compound & space group & case & functional & result & measured \\
\hline
SnCaS$_{2}$ & I4$_{1}$/amd & - & r2SCAN+rVV10 & frequency of the lowest-lying optical mode -80 cm^-1; highest phonon frequency at Γ with the non-analytical term correction 312 cm^-1 & - \\
rock-salt MgSe & Fm-3m & at 3 GPa & DFT-PBEsol & bulk modulus 77 GPa & MgSe (Fm-3m): bulk modulus = 62.8 GPa (powder, energy-dispersive X-ray diffraction under pressure) \\
monoclinic indium(II) selenide & - & two-dimensional (2D) nanosheet, 1L & PET-OMat-S+D3(BJ) (machine-learned potential) & cleavage energy 0.4 J m-2 & - \\
V3WMn8Al2Si2 & P4/mmm & - & DFT (r2SCAN) & V/N 14 A^3/atom & - \\
Ag$_{2}$BrCl & R$\bar{3}$m & - & vdW-DF-cx & ρ 6.28 g cm⁻³; energy relative to competing phases 3 meV per atom & - \\
CsCuTiSe3 & Cmc21 & gap: own, wavelength: 589, thickness: 500 & r2SCAN+rVV10 with independent particles and r2SCAN+rVV10's gap, at long wavelengths & static refractive index in the independent-particle approximation 3.21; Δn(ω→0) in the IPA 0.831 & - \\
Ge$_{3}$Te$_{2}$Se & P3m1 & - & r2SCAN+D4 & ρ 5.81 g cm⁻³ & - \\
Hg$_{2}$CaLi$_{3}$ & P6/mmm & wavelength: 555, thickness: 10 & DFT-PBEsol & polarization contrast in reflectance at 555 nm 10 points & - \\